Experimental results

compound & method & unit cell volume [Å³] \\
\hline
CuIr2S4 (Fd-3m, 56 atoms per cell, single crystal, 295 K) & experiment & 955.4 \\
ZnFe2O4 (H1_1 (spinel type), Fd-3m, Z = 8, diffraction) & experiment & 596.9 \\
Cs2CuCl4 (orthorhombic, Pnma, Z = 4, single crystal, Pnma setting, x-ray diffraction) & experiment & 922.7 \\
Gd2Zn6Ge3 (P-62m, Z = 1, diffraction) & experiment & 201.2 \\
SnHg7P4Br6 (P213, 72 atoms per cell, diffraction) & experiment & 1948 \\
Ba2Mo6Te6 (P63/m, 14 atoms per cell) & experiment & 350.5 \\
AlAs (zincblende, F-43m, 8 atoms per cell) & experiment & 181.6 \\
Co2C (Pnnm, Z = 2, X-ray powder diffraction) & experiment & 56.3 \\
Li7Br3O2 (I4/mmm, Z = 2, diffraction) & experiment & 351.8 \\
C6H2NF5 (Cc, Z = 4, 100 K, diffraction) & experiment & 604.3 \\
Ba3ZrRu2O9 (P63/mmc, Z = 2, diffraction) & experiment & 412.7 \\
GaSeBr7 (Pc, 18 atoms per cell, 208 K, diffraction) & experiment & 606.5 \\